Calculated properties

GGA-PBEsol run on AgTi (Pmma, #51), -2.4% equibiaxial strain in (010) finished: volume = 16.4 Å³ per atom; vs measured: unstrained AgTi (P4/mmm): volume 17.17 Å³/atom (diffraction)
r²SCAN run on Pd2TbGe (Pnma, #62) finished: Ge 4p orbital occupancy per atom = 3.0, mean energy of the filled germanium 4p states measured from the Fermi level = -3.53 eV
r²SCAN run on Rh3LaAs (I4mm, #107) (remark: metallic, and in good metals electrons carry most of the heat) finished: Pugh's ductility index (B/G) = 3.27, longitudinal speed of sound = 4.77 km s⁻¹, transverse sound velocity = 2.22 km s⁻¹, mean acoustic wave velocity = 2.51 km s⁻¹, ΘD = 283 K, κph,min = 0.74 W/(m K)
r²SCAN+rVV10 run on Al3NiCo2 (C2/m, #12), -1.5% equibiaxial strain in (001) finished: mean density of states in a window of roughly ±0.2 eV centred on EF = 0.393 states/eV per atom, elastic strain energy = 4.757 meV per atom, half-trace of the in-plane stress tensor (compression negative) = -4.412 GPa
HSE run on CsBiNb2O7 (Pmc21), (100) surface, ending in half a plane of Cs over O, from the bulk band edges finished: conduction band minimum below the vacuum level = 0.85 eV
r²SCAN run on Ga5Pd2Ca (Immm, #71) finished: imaginary part of the interband dielectric function at 3 eV = 9.7, imaginary part of the interband dielectric function at 5 eV = 6.1
r²SCAN run on La6Zn5Sb (Cmmm) finished: Re(ε) at 633 nm = -8.0, imaginary permittivity ε″ at 633 nm = 21
r²SCAN run on TiNa2O3 (C2/c, #15), at T = 300 K finished: ω at 50% κph accumulation (100 nm grains) = 100 cm⁻¹, ω at 90% κph accumulation (100 nm grains) = 338 cm⁻¹